Simulation summary

DFT-HSE06 predicts that NaBaCoH6 (F-43m) has a calculated E_gap of 4.39 eV.
r2SCAN+rVV10 gives Bi₂TlCsS₄ (#166) a calculated E_gap of 0.95 eV.
DFT-PBEsol gives face-centered tetragonal indium (under biaxial strain of +1% in the (110) plane) a calculated E_gap of 0.00 eV. In the lab, unstrained In (I4/mmm) shows a band gap of 0 eV (a metal, no gap).
AM05 gives AlTa₂Ti (#123) (fixed TiW₂Al cell) a calculated E_gap of 0.00 eV.
DFT-HSE06 gives a sheet of ZrHf₂S₅Se a calculated E_gap of 1.79 eV.
DFT-HSE06 gives AgSnSbSe3 (Pmn21) a calculated E_gap of 1.43 eV.
DFT-r2SCAN gives GaNpGe (#9) a calculated E_gap of 0.00 eV.
DFT-HSE06 gives InTeI (#14) a calculated E_gap of 2.31 eV.
DFT-HSE06 gives Be₄IBrF₆ (#5) a calculated E_gap of 5.89 eV.
DFT-HSE06 gives TlTaCs₂Po₄ (#121) a calculated E_gap of 2.03 eV.
PBE0 gives LiBO2 (I-42d) a calculated E_gap of 9.96 eV. Experimentally, LiBO2 (P21/c) has an optical gap of 7.56 eV (vacuum-UV transmission cutoff).
DFT-r2SCAN gives TiHf₅Ba₆O₁₈ (#164) a calculated E_gap of 3.22 eV.
DFT-HSE06 gives VCa₂LiN₃ (#12) a calculated E_gap of 1.82 eV.
DFT-r2SCAN gives magnesium nickel hydride (Mg₂NiH₄) (#88) a calculated E_gap of 1.15 eV. Experimentally, Mg2NiH4 (low-temperature monoclinic, C2/c) has a band gap of 1.68 eV (powder, resistivity and reflection).
DFT-PBEsol predicts that NiRuNbSi₂ (#119) has a calculated E_gap of 0.00 eV.
DFT-HSE06 predicts that Pb₆MoO₁₂B₂ (#63) has a calculated E_gap of 3.00 eV.
DFT-HSE06 gives TiNa₂Se₂S (#44) a calculated E_gap of 2.18 eV.
DFT-HSE06 predicts that AgCsO₂ (#63) has a calculated E_gap of 2.77 eV.
GW (G0W0 from PBE) gives ZnMgO₂ (#187) (+2% equibiaxial strain in (0001), other strain components zero) a calculated E_gap of 2.81 eV. In experiments on Mg0.5Zn0.5O (alloy), the band gap is 4.5 eV (film).
DFT-r2SCAN predicts that GaCa₂Ge (#38) has a calculated E_gap of 0.00 eV.
HSE06@PBE gives GaBNP (P3m1) (-1.5% biaxial strain in the (0001) plane) a calculated E_gap of 1.40 eV.
RPBE gives WTaC2 (P3m1) a calculated E_gap of 0.00 eV.
GW (G0W0 from PBE) gives wurtzite zinc sulphide (#186) (7.5 GPa) a calculated E_gap of 3.82 eV. In experiments on ZnS (2H, P63mc) at ambient pressure, the band gap is 3.91 eV (2 K, gap at Gamma).
HSE06@PBE predicts that an IrSbS(1 0 0) slab (#31) (3.8 Å thick layer) has a calculated E_gap of 0.79 eV.